DFT results

[r²SCAN, harmonic] Ga3F8 in C2/c: r2SCAN first phonon gap ω_top/ω_bottom (no gap = 1) = 1, zero-point energy (r2SCAN) = 55.4 meV per atom, r2SCAN vibrational entropy at 298 K = 250 J/(mol K)
[r²SCAN, harmonic] Cu2AlBS4 in I-4: r2SCAN first phonon gap ω_top/ω_bottom (no gap = 1) = 1.18, zero-point energy (r2SCAN) = 55.0 meV per atom, r2SCAN vibrational entropy at 298 K = 188.0 J/(mol K)
[r²SCAN+rVV10, harmonic] TmAgTe2 in P-3m1: r2SCAN first phonon gap ω_top/ω_bottom (no gap = 1) = 1, zero-point energy (r2SCAN) = 16.7 meV per atom, r2SCAN vibrational entropy at 298 K = 193.6 J/(mol K)
[r²SCAN, harmonic] dinickel germanide (Ni2Ge) in P2₁/m, No. 11: r2SCAN first phonon gap ω_top/ω_bottom (no gap = 1) = 1, zero-point energy (r2SCAN) = 34.7 meV per atom, r2SCAN vibrational entropy at 298 K = 91.5 J/(mol K)
[r²SCAN, harmonic] Ni₅Ta₃O₁₂ in R3c, No. 161: r2SCAN first phonon gap ω_top/ω_bottom (no gap = 1) = 1.13, zero-point energy (r2SCAN) = 60.7 meV per atom, r2SCAN vibrational entropy at 298 K = 420 J/(mol K)
[r²SCAN+rVV10, harmonic] Li₂Zn(CO₃)₂ in R3̄, No. 148: r2SCAN first phonon gap ω_top/ω_bottom (no gap = 1) = 1.39, zero-point energy (r2SCAN) = 102.8 meV per atom, r2SCAN vibrational entropy at 298 K = 170 J/(mol K)
[r²SCAN, harmonic] La₇Ag₈IrO₁₆ in R3̄m, No. 166: r2SCAN first phonon gap ω_top/ω_bottom (no gap = 1) = 1.07, zero-point energy (r2SCAN) = 46.1 meV per atom, r2SCAN vibrational entropy at 298 K = 970 J/(mol K)
[r²SCAN, harmonic] CaZrV2O8 in I-4m2: r2SCAN first phonon gap ω_top/ω_bottom (no gap = 1) = 1.06, zero-point energy (r2SCAN) = 74.0 meV per atom, r2SCAN vibrational entropy at 298 K = 221 J/(mol K)
[r²SCAN, harmonic] zinc-blende BP in F-43m: r2SCAN first phonon gap ω_top/ω_bottom (no gap = 1) = 1.25, zero-point energy (r2SCAN) = 102.5 meV per atom, r2SCAN vibrational entropy at 298 K = 19.2 J/(mol K); vs measured: standard entropy 26.8 J/(mol K) (zincblende, 298.15 K)
[r²SCAN+rVV10, harmonic] CsAg₂VSe₃S in C2, No. 5: r2SCAN first phonon gap ω_top/ω_bottom (no gap = 1) = 1.06, zero-point energy (r2SCAN) = 27.8 meV per atom, r2SCAN vibrational entropy at 298 K = 325.6 J/(mol K)
[r²SCAN, harmonic] ScNiH4 in Cmc21: r2SCAN first phonon gap ω_top/ω_bottom (no gap = 1) = 1.45, zero-point energy (r2SCAN) = 142.3 meV per atom, r2SCAN vibrational entropy at 298 K = 71.4 J/(mol K)
[r²SCAN, harmonic] NiZn₂ in Cmcm, No. 63: r2SCAN first phonon gap ω_top/ω_bottom (no gap = 1) = 1, zero-point energy (r2SCAN) = 30.2 meV per atom, r2SCAN vibrational entropy at 298 K = 99.6 J/(mol K)
[r²SCAN, harmonic] Ti3Pd4 in I4/mmm: r2SCAN first phonon gap ω_top/ω_bottom (no gap = 1) = 1.08, zero-point energy (r2SCAN) = 28.8 meV per atom, r2SCAN vibrational entropy at 298 K = 249.9 J/(mol K)
[r²SCAN, harmonic] Y₈Al₇SbO₂₄ in P1̄, No. 2: r2SCAN first phonon gap ω_top/ω_bottom (no gap = 1) = 1, zero-point energy (r2SCAN) = 69.1 meV per atom, r2SCAN vibrational entropy at 298 K = 704 J/(mol K)
[r²SCAN+rVV10, harmonic] Ag2HgSnSeS3 in Cm: r2SCAN first phonon gap ω_top/ω_bottom (no gap = 1) = 1.17, zero-point energy (r2SCAN) = 28.0 meV per atom, r2SCAN vibrational entropy at 298 K = 342.4 J/(mol K)
[r²SCAN+rVV10, harmonic] BeSc₂Te₄ in Pnma, No. 62: r2SCAN first phonon gap ω_top/ω_bottom (no gap = 1) = 1.14, zero-point energy (r2SCAN) = 31.1 meV per atom, r2SCAN vibrational entropy at 298 K = 256.2 J/(mol K)
[r²SCAN+rVV10, harmonic] La₂Ni₂Si in Immm, No. 71: r2SCAN first phonon gap ω_top/ω_bottom (no gap = 1) = 1.04, zero-point energy (r2SCAN) = 24.8 meV per atom, r2SCAN vibrational entropy at 298 K = 201.0 J/(mol K)
[harmonic phonons (r²SCAN, with PBEsol's Born charges)] Gd3AlO6 in Cmc21: r2SCAN first phonon gap ω_top/ω_bottom (no gap = 1) = 1.04, zero-point energy (r2SCAN) = 63.5 meV per atom, r2SCAN vibrational entropy at 298 K = 207 J/(mol K), harmonic heat capacity CV at 298 K (r2SCAN) = 194 J/(mol K)
[r²SCAN, harmonic] BeF2 in I41/a: r2SCAN first phonon gap ω_top/ω_bottom (no gap = 1) = 1.04, zero-point energy (r2SCAN) = 86.0 meV per atom, r2SCAN vibrational entropy at 298 K = 54.3 J/(mol K); vs measured: BeF2 (P3121): standard entropy 53.34 J/(mol K) (298.15 K, adiabatic calorimetry)
[r²SCAN, harmonic] Li₃VS₄ in P4̄3m, No. 215: r2SCAN first phonon gap ω_top/ω_bottom (no gap = 1) = 1.8, zero-point energy (r2SCAN) = 49.9 meV per atom, r2SCAN vibrational entropy at 298 K = 211.2 J/(mol K)
[r²SCAN, harmonic] Mg5SeS4 in R3m: r2SCAN first phonon gap ω_top/ω_bottom (no gap = 1) = 1.04, zero-point energy (r2SCAN) = 44.1 meV per atom, r2SCAN vibrational entropy at 298 K = 266 J/(mol K)
[r²SCAN, harmonic] CuGeAsS in R3m, No. 160: r2SCAN first phonon gap ω_top/ω_bottom (no gap = 1) = 1.2, zero-point energy (r2SCAN) = 35.6 meV per atom, r2SCAN vibrational entropy at 298 K = 127.6 J/(mol K)
[r²SCAN, harmonic] Sr16ZrGe15O48 in Fm-3m: r2SCAN first phonon gap ω_top/ω_bottom (no gap = 1) = 1.05, zero-point energy (r2SCAN) = 61.5 meV per atom, r2SCAN vibrational entropy at 298 K = 1624 J/(mol K)
[r²SCAN, harmonic] PdAg2 in C2/m: r2SCAN first phonon gap ω_top/ω_bottom (no gap = 1) = 1, zero-point energy (r2SCAN) = 22.8 meV per atom, r2SCAN vibrational entropy at 298 K = 119.7 J/(mol K)